DFT results

| Formula | Symmetry | Case | Theory | Remark | Result | measured |
|---|---|---|---|---|---|---|
| InOF | R-3m, #166 | - | MS2 | doubtful: it includes the strain energy of another functional's geometry | E_f -2.05 eV/atom | - |
| YFe3Ni2 | P6/mmm, #191 | - | GGA-PBE | - | maximum atomic magnetic moment μ_max 2.41 Bohr magnetons; magnetization 1.06 T; abs(P(EF)) 49 %; energy gain of the FM state over the most stable alternative spin configuration 14 meV per magnetic atom | - |
| Ni2SbPS6 | P31m, #157 | - | r2SCAN meta-GGA | - | computed energy gap 0.00 eV | - |
| La2ZnTiO6 | P21/c, #14 | - | GGA-PBE | - | mass per unit volume 6.38 g/cm^3; energy above the convex hull of competing phases 44 meV/atom; cohesive energy 6.32 eV/atom | - |
| Co3Ga | Pm-3m, #221 | - | r2SCAN meta-GGA | - | E_f 0.01 eV/atom | - |
| LiScBr4 | Pmc21 | - | r2SCAN+rVV10 | - | volume per atom 26.5 Å^3/atom | - |
| cubic ZnSe | - | - | GGA-PBEsol | - | unit-cell edge length a 5.630 angstrom; mass per unit volume 5.373 g/cm^3; nearest-neighbor distance averaged over all atoms 2.438 angstrom; minimum distance from Se to its nearest neighbors 2.438 angstrom; largest Se–ligand distance in the first coordination shell 2.438 angstrom | a = 5.668 Å (cubic, 300 K), density 5.26 g/cm³ (theoretical density) |
| 2H-LiNbS2 | - | -1.5% [0001] uniaxial strain, lateral dimensions fixed | HSE06 hybrid DFT | - | computed energy gap 1.14 eV | - |
| Mo3CP2 (10-10) | R32, #155 | 6.2 Å thin film | GGA-PBEsol | - | electron work function 4.43 eV | - |
| rock-salt TaC | - | - | GGA-PBE | - | density of states within about 0.2 eV of the Fermi energy 0.322 states/eV per atom; Fermi-surface average of vF 9.435 10⁵ m/s; direction-averaged Drude plasma frequency 8.318 eV; product of resistivity and electron mean free path, averaged over directions 6.931 10⁻¹⁶ Ω m² | plasma energy 7.9 eV (fit to optical phase data) |
| orthorhombic InS | - | - | r2SCAN+rVV10 | - | volume per atom 23.7 Å^3/atom | volume 23.29 Å³/atom (diffraction) |
| Ba2TiO4 | Cmcm | - | r2SCAN+rVV10 | - | mass per unit volume 6.05 g/cm^3; energy above the convex hull of competing phases -10 meV/atom; cohesive energy 6.32 eV/atom | Ba2TiO4 (P21/c): density 5.3 g/cm³ (pycnometric) |
| PrAgAs2 | Pnma, #62 | - | r2SCAN meta-GGA | - | E_f -0.91 eV/atom | - |
| rock-salt MgS | Fm-3m, #225 | - | rSCAN | - | volume per atom 17.6 Å^3/atom | volume 17.61 Å³/atom (diffraction) |
| Sc2RhPd | Fm-3m, #225 | - | GGA-PBEsol | - | volume per atom 16.8 Å^3/atom | - |
| Cs2Co2O5 | R-3m, #166 | double counting: fixed, kelvin: 600 | PBEsol+DMFT at 600 K with no U on the anions and a fixed double counting | - | smaller of the magnetic-ion shares of the valence and conduction band edge states in DMFT, taken as 0 when no gap exists or a wide band sets it 0.0 % | - |
| Li3Ag | Fm-3m, #225 | - | r2SCAN meta-GGA | - | lowest optical phonon frequency at Γ (imaginary shown as negative) 174.4 cm-1 | - |
| B20 CoSi | P213 | - | GGA-PBEsol | - | unit-cell edge length a 4.386 angstrom; mass per unit volume 6.849 g/cm^3; nearest-neighbor distance averaged over all atoms 2.298 angstrom; minimum distance from Co to its nearest neighbors 2.298 angstrom; largest Co–ligand distance in the first coordination shell 2.698 angstrom | a = 4.444 Å (B20), density 6.5 g/cm³ (B20) |
| Cs2O | Fm-3m, #225 | - | r2SCAN meta-GGA | - | wavenumber of the softest optical phonon 95 cm-1; width of the negative-permittivity region between 30 and 330 cm⁻¹ 134 cm-1 | - |
| Nb3Cl7 | I4/m, #87 | - | r2SCAN+rVV10 | - | magnetization M 0.00 μ_B/atom | - |
| LiMg2Pd | Fm-3m, #225 | - | r2SCAN, for the best-conducting or the mean polarisation | above a zero of ε1 at 3.20 eV that is too damped to count | ħω_p of the lowest plasmon (most conductive polarisation or polarisation average) 8.70 eV | - |
| Y4Os3Ga5 | Amm2, #38 | - | GGA-PBE | - | computed energy gap 0.00 eV | - |
| VNbCN | R3m | - | GGA-PBEsol | - | density of states within about 0.2 eV of the Fermi energy 0.421 states/eV per atom; Fermi-surface average of vF 4.688 10⁵ m/s; direction-averaged Drude plasma frequency 5.197 eV; intraband plasma energy for polarisation parallel to the basal plane 5.712 eV; free-carrier plasma energy in the c direction 3.970 eV; product of resistivity and electron mean free path, averaged over directions 9.274 10⁻¹⁶ Ω m² | - |
| Ag2SnSe3 | Cmc21, #36 | - | r2SCAN+rVV10 | - | shear modulus G 10 GPa; tensile modulus 29 GPa | - |
| NaTl2AlF6 | Fm-3m, #225 | - | r2SCAN meta-GGA | - | mass per unit volume 6.63 g/cm^3; energy above the convex hull of competing phases -33 meV/atom; cohesive energy 4.40 eV/atom | - |
| Sc3AlO | Pm-3m | - | r2SCAN meta-GGA | - | r2SCAN plasma frequency 3.73 eV; electrical resistivity of a square nanowire 8 nm wide at 300 K (r2SCAN) 50.1 uOhm cm; ρph(77 K) from Ziman's resistivity formula 3.10 uOhm cm; r2SCAN phonon-limited TCR at 300 K 0.40 % per K; Drude relaxation time at 300 K (r2SCAN) 11.2 fs; ρ_max/ρ_min over crystal directions in r2SCAN 1 | - |
| InGaS2 | P63mc | sheet, 3 layers | PBE+D3(BJ) | - | cleavage energy 0.31 J/m2 | - |
| AlPO4 | I-43d, #220 | - | r2SCAN+rVV10 | - | ε(0) 4.0 | AlPO4 (phase not stated): static permittivity 3 (microwave dielectric ceramic) |
| TiMnSn4 | P6222, #180 | - | r2SCAN meta-GGA | - | E_f -0.11 eV/atom | - |
| D022 TiAl3 | I4/mmm | at 6 GPa | GGA-PBEsol | - | unit-cell edge length a 3.755 angstrom; cell parameter along the c axis 8.412 angstrom; mass per unit volume 3.606 g/cm^3; nearest-neighbor distance averaged over all atoms 2.656 angstrom; minimum distance from Al to its nearest neighbors 2.656 angstrom; largest Al–ligand distance in the first coordination shell 2.819 angstrom | TiAl3 (D0_22, I4/mmm) at ambient pressure: a = 3.84, c = 8.58 Å; TiAl3 (I4/mmm) at ambient pressure: density 3.4 g/cm³ |
| Tl3GeF7 | P4/mbm | -0.8% biaxial strain in the (001) plane | GGA-PBEsol | - | computed Eg (direct) 3.400 eV | - |
| AuPO4 | C2/c, #15 | - | r2SCAN meta-GGA | - | magnetization M 0.00 μ_B/atom | - |